Calculations on GaZnNiMn₃ (Immm, no. 71) with r2SCAN meta-GGA yield a maximum local moment m_max of 3.75 μB, a saturation magnetic polarisation Js of 1.72 T, a magnitude of the spin polarization at the Fermi level of 10 % and an energy of the lowest non-ferromagnetic order relative to the ferromagnetic state of 25 meV per magnetic atom.

Calculations on CrScCs₂F₆ (Fm3̄m, no. 225) with r2SCAN+U (remark: the magnetic order is undecided) yield a maximum local moment m_max of 4.11 μB, a saturation magnetic polarisation Js of 0.33 T and an energy of the lowest non-ferromagnetic order relative to the ferromagnetic state of 0.0 meV per magnetic atom.

Calculations on Sc3Co2CuC3 (Cccm) with r2SCAN meta-GGA yield a maximum local moment m_max of 1.28 μB, a saturation magnetic polarisation Js of 0.00 T, a magnitude of the spin polarization at the Fermi level of 0.0 % and an energy of the lowest non-ferromagnetic order relative to the ferromagnetic state of -95 meV per magnetic atom.

With r2SCAN+rVV10, we obtain for Cr₂OSe₂ (I4/mmm, no. 139) a maximum local moment m_max of 2.32 μB, a saturation magnetic polarisation Js of 0.00 T and an energy of the lowest non-ferromagnetic order relative to the ferromagnetic state of -264.6 meV per magnetic atom.

With r2SCAN meta-GGA, we obtain for LiOsO3 (R-3) a maximum local moment m_max of 1.23 μB and a saturation magnetic polarisation Js of 0.00 T.

With r2SCAN meta-GGA, we obtain for IrRhB (Pnma, no. 62) a maximum local moment m_max of 0.19 μB, a saturation magnetic polarisation Js of 0.10 T, a magnitude of the spin polarization at the Fermi level of 2 % and an energy of the lowest non-ferromagnetic order relative to the ferromagnetic state of 2 meV per magnetic atom.

Calculations on MoLuF₆ (P4/m, no. 83) with r2SCAN meta-GGA yield a maximum local moment m_max of 1.71 μB, a saturation magnetic polarisation Js of 0.00 T and an energy of the lowest non-ferromagnetic order relative to the ferromagnetic state of -45 meV per magnetic atom.

With r2SCAN+rVV10, we obtain for VCo₃Se₄ (R3m, no. 160) a maximum local moment m_max of 1.77 μB, a saturation magnetic polarisation Js of 0.00 T and an energy of the lowest non-ferromagnetic order relative to the ferromagnetic state of -25 meV per magnetic atom.

With r2SCAN meta-GGA, we obtain for RhKSb (P4/nmm, no. 129) a maximum local moment m_max of 0.02 μB, a saturation magnetic polarisation Js of 0.02 T, a magnitude of the spin polarization at the Fermi level of 25 % and an energy of the lowest non-ferromagnetic order relative to the ferromagnetic state of 4 meV per magnetic atom.

Calculations on VBeN₂ (P6₃mc, no. 186) with r2SCAN meta-GGA (remark: the magnetic order is undecided) yield a maximum local moment m_max of 0.64 μB, a saturation magnetic polarisation Js of 0.33 T, a magnitude of the spin polarization at the Fermi level of 71 % and an energy of the lowest non-ferromagnetic order relative to the ferromagnetic state of 1 meV per magnetic atom.

With r2SCAN meta-GGA, we obtain for YbEuLi₄O₄ (P3̄m1, no. 164) a maximum local moment m_max of 6.69 μB, a saturation magnetic polarisation Js of 0.77 T, a magnitude of the spin polarization at the Fermi level of 76 % and an energy of the lowest non-ferromagnetic order relative to the ferromagnetic state of 9 meV per magnetic atom.

Calculations on VCl3 (P63/mcm) with r2SCAN+U+rVV10 yield a maximum local moment m_max of 1.69 μB, a saturation magnetic polarisation Js of 0.00 T and an energy of the lowest non-ferromagnetic order relative to the ferromagnetic state of -40 meV per magnetic atom.

With r2SCAN meta-GGA, we obtain for HgAgRbF₆ (F4̄3m, no. 216) (remark: the magnetic order is undecided) a maximum local moment m_max of 0.18 μB, a saturation magnetic polarisation Js of 0.02 T, a magnitude of the spin polarization at the Fermi level of 20 % and an energy of the lowest non-ferromagnetic order relative to the ferromagnetic state of 10 meV per magnetic atom.

Calculations on SnHgCs₂ (P4̄m2, no. 115) with r2SCAN meta-GGA yield a maximum local moment m_max of 0.02 μB, a saturation magnetic polarisation Js of 0.01 T and a magnitude of the spin polarization at the Fermi level of 36 %.

With r2SCAN+U, we obtain for V₂MgO₄ (I4₁/a, no. 88) a maximum local moment m_max of 1.50 μB, a saturation magnetic polarisation Js of 0.00 T and an energy of the lowest non-ferromagnetic order relative to the ferromagnetic state of -24 meV per magnetic atom. As measured, V2MgO4 (tetragonally distorted spinel, I-4m2) has an ordered moment of 0.47 μB (for V, neutron diffraction).

Calculations on CrS (P4₂/mmc, no. 131) with GGA-PBE yield a maximum local moment m_max of 3.12 μB, a saturation magnetic polarisation Js of 0.00 T and an energy of the lowest non-ferromagnetic order relative to the ferromagnetic state of -78.8 meV per magnetic atom. When CrS (C2/c) is measured, the ordered moment is 3.4 μB (for Cr, 77 K).

With r2SCAN meta-GGA, we obtain for OsMn (Pm3̄m, no. 221) a maximum local moment m_max of 3.26 μB, a saturation magnetic polarisation Js of 1.31 T and a magnitude of the spin polarization at the Fermi level of 81 %.

Calculations on FeMnLaGe₂ (Cmme, no. 67) with r2SCAN meta-GGA yield a maximum local moment m_max of 3.75 μB, a saturation magnetic polarisation Js of 0.00 T, a magnitude of the spin polarization at the Fermi level of 0.0 % and an energy of the lowest non-ferromagnetic order relative to the ferromagnetic state of -48 meV per magnetic atom.

With r2SCAN+rVV10, we obtain for cubic CrSr₂SbO₆ a maximum local moment m_max of 2.38 μB, a saturation magnetic polarisation Js of 0.00 T and an energy of the lowest non-ferromagnetic order relative to the ferromagnetic state of -7.7 meV per magnetic atom. When CrSr2SbO6 (P-1) is measured, the ordered moment is 2.368 μB (for Cr, 2 K, neutron powder diffraction).

With r2SCAN meta-GGA, we obtain for Mn2CoNiAs2 (P-4m2) a maximum local moment m_max of 3.60 μB, a saturation magnetic polarisation Js of 0.95 T, a magnitude of the spin polarization at the Fermi level of 87 % and an energy of the lowest non-ferromagnetic order relative to the ferromagnetic state of 172 meV per magnetic atom.

With r2SCAN meta-GGA, we obtain for Ti₂CsTe₃ (Cmcm, no. 63) a maximum local moment m_max of 1.09 μB, a saturation magnetic polarisation Js of 0.05 T and an energy of the lowest non-ferromagnetic order relative to the ferromagnetic state of 1.7 meV per magnetic atom.

With r2SCAN meta-GGA, we obtain for La2Ni15Rh2 (R-3m) a maximum local moment m_max of 0.67 μB, a saturation magnetic polarisation Js of 0.45 T, a magnitude of the spin polarization at the Fermi level of 64 % and an energy of the lowest non-ferromagnetic order relative to the ferromagnetic state of 39 meV per magnetic atom.

With GGA-PBE, we obtain for BaCa2FeTe4Br (I4/mcm) a maximum local moment m_max of 3.29 μB, a saturation magnetic polarisation Js of 0.00 T and an energy of the lowest non-ferromagnetic order relative to the ferromagnetic state of -115.2 meV per magnetic atom.

Calculations on VTaC₂ (P4/mmm, no. 123) with r2SCAN meta-GGA yield a maximum local moment m_max of 0.89 μB, a saturation magnetic polarisation Js of 0.00 T, a magnitude of the spin polarization at the Fermi level of 0.0 % and an energy of the lowest non-ferromagnetic order relative to the ferromagnetic state of -70 meV per magnetic atom.